Simulation summary

- monoclinic Cu5Cr2O18P4 (space group C2/m): r²SCAN+U magnetization M 0.03 μB/atom
- TiAl3-type Pt3V, +2% biaxial strain parallel to (100): PBEsol magnetization M 0.13 μB/atom; vs measured: unstrained Pt3V (I4/mmm): saturation moment per atom 0.025 μB (4.2 K, high-field magnetization to 150 kOe)
- hexagonal Mn6HfGe6 (space group P6/mmm): r2SCAN magnetization M 0.00 μB/atom
- monoclinic CrB2F8 (space group C2/c): r²SCAN+U magnetization M 0.36 μB/atom
- monoclinic MnPSe4 (space group C2/m): r²SCAN+rVV10 magnetization M 0.39 μB/atom
- orthorhombic Al2Cu4La (space group Pnma): r2SCAN magnetization M 0.00 μB/atom
- B1 MnO: r²SCAN+U magnetization M 0.00 μB/atom
- Sc3SiN (space group P4/mbm): r2SCAN magnetization M 0.15 μB/atom
- jacobsite (Fe2MnO4): r²SCAN+D4 magnetization M 0.71 μB/atom; vs measured: saturation moment per atom 0.714 μB (spinel, 0 K)
- Gd6SeO12 (space group R-3): r2SCAN magnetization M 0.00 μB/atom
- orthorhombic FeZnO2 (space group Pmmm): r2SCAN magnetization M 0.00 μB/atom
- tetragonal CuO (space group P4_2/mmc): r²SCAN+U+rVV10 magnetization M 0.00 μB/atom
- VNiSi3 (space group P2/m): PBEsol magnetization M 0.21 μB/atom
- orthorhombic NiMnY (space group Imma): r2SCAN magnetization M 1.07 μB/atom
- orthorhombic Ca2Sr10Ba (space group Fmmm): r2SCAN magnetization M 0.00 μB/atom
- antifluorite Rb2O (space group Fm-3m): r2SCAN magnetization M 0.00 μB/atom